Calculated properties

- Ga4Al4TeSe7 in P3m1, +1% uniaxial strain along [11-20]: rVV10 (remark: without LO-TO splitting) highest Γ-point phonon frequency 433 cm⁻¹
- Sr5(AsO4)3Cl apatite: r2SCAN (remark: without LO-TO splitting) highest Γ-point phonon frequency 882 cm⁻¹
- trigonal Ga2Al4N3As3 in P3m1, trigonal: MACE-MPA-0 (machine-learned potential) (remark: without LO-TO splitting) highest Γ-point phonon frequency 707 cm⁻¹
- Lu10CuAu in I4/mmm, +1.2% uniaxial strain along [001]: PBEsol (remark: without LO-TO splitting) highest Γ-point phonon frequency 119 cm⁻¹
- Zn4SSe3 in I-42m, -1% uniaxial strain along [001]: r2SCAN (remark: without LO-TO splitting) highest Γ-point phonon frequency 296 cm⁻¹
- NbZnIn2 in P4/mmm: HSE06 (remark: without LO-TO splitting) highest Γ-point phonon frequency 201 cm⁻¹
- tetragonal Sr2B2SiO7 in P-42_1m, tetragonal: SevenNet-0 (machine-learned potential) (remark: without LO-TO splitting) highest Γ-point phonon frequency 1189 cm⁻¹
- monoclinic Sc5S6 in C2/m, monoclinic: PET-OMat-S (machine-learned potential) (remark: without LO-TO splitting) highest Γ-point phonon frequency 331 cm⁻¹
- tetragonal Sr2BiH2 in I4/mmm, tetragonal: r2SCAN (remark: without LO-TO splitting) highest Γ-point phonon frequency 937 cm⁻¹
- 2H β-GaSe, -0.75% uniaxial strain parallel to [1-100]: r2SCAN+D3(BJ) (remark: without LO-TO splitting) highest Γ-point phonon frequency 312 cm⁻¹ [experimental value: unstrained GaSe (hexagonal layered (beta), P63/mmc): highest zone-centre phonon 306.4 cm⁻¹ (single crystal, Raman scattering)]
- orthorhombic ordered Si0.5Ge0.5 in Fmmm, orthorhombic, P = 3 GPa: Tersoff (force field) (remark: doubtful: it relaxed to a cell whose proportions differ from the given one's by over 8%; without LO-TO splitting) highest Γ-point phonon frequency 555 cm⁻¹ [experimental value: Si0.5Ge0.5 (diamond-type random alloy, Fd-3m): highest zone-centre phonon 490 cm⁻¹ (film, 300 K, Raman scattering)]
- orthorhombic Ca3Sn2O7 in Cmmm, orthorhombic: rigid-ion Morse (force field) (remark: without LO-TO splitting) highest Γ-point phonon frequency 891 cm⁻¹
- tetragonal MgTi2O4 in I4_1/a, tetragonal: r2SCAN+U (remark: without LO-TO splitting) highest Γ-point phonon frequency 633 cm⁻¹
- orthorhombic KCuZrSe3 in Cmcm, orthorhombic: r2SCAN (remark: without LO-TO splitting) highest Γ-point phonon frequency 233 cm⁻¹
- rhombohedral CsScS2 in R-3m, rhombohedral: r2SCAN (remark: without LO-TO splitting) highest Γ-point phonon frequency 324 cm⁻¹
- orthorhombic Al4NP2As in Pmm2, orthorhombic, -0.5% uniaxial strain parallel to [001]: PBEsol (remark: without LO-TO splitting) highest Γ-point phonon frequency 513 cm⁻¹
- orthorhombic ordered Ga0.125Al0.875N in Cmmm, orthorhombic, biaxially strained by -1% in the (001) plane: PBEsol (remark: without LO-TO splitting) highest Γ-point phonon frequency 784 cm⁻¹
- tetragonal Sr4F9 in I4/mmm, tetragonal: r2SCAN (remark: has imaginary modes; without LO-TO splitting) highest Γ-point phonon frequency 349 cm⁻¹
- CuScOS in P4/nmm: r2SCAN (remark: without LO-TO splitting) highest Γ-point phonon frequency 592 cm⁻¹
- tetragonal KMnSb in P4/nmm, tetragonal: r2SCAN+rVV10 (remark: without LO-TO splitting) highest Γ-point phonon frequency 201 cm⁻¹
- orthorhombic P2S3 in Pnma, orthorhombic: rVV10 (remark: without LO-TO splitting) highest Γ-point phonon frequency 489 cm⁻¹
- rhombohedral TaW6 in R-3, rhombohedral: PET-OMat-S (machine-learned potential) (remark: without LO-TO splitting) highest Γ-point phonon frequency 195 cm⁻¹
- monoclinic Ba2Ir2Al7Tl in P2/m, monoclinic: MACE-MPA-0 (machine-learned potential) (remark: without LO-TO splitting) highest Γ-point phonon frequency 414 cm⁻¹
- tetragonal ordered Mo0.5W0.5O3 in P4/n, tetragonal: HSE06 (remark: without LO-TO splitting) highest Γ-point phonon frequency 1090 cm⁻¹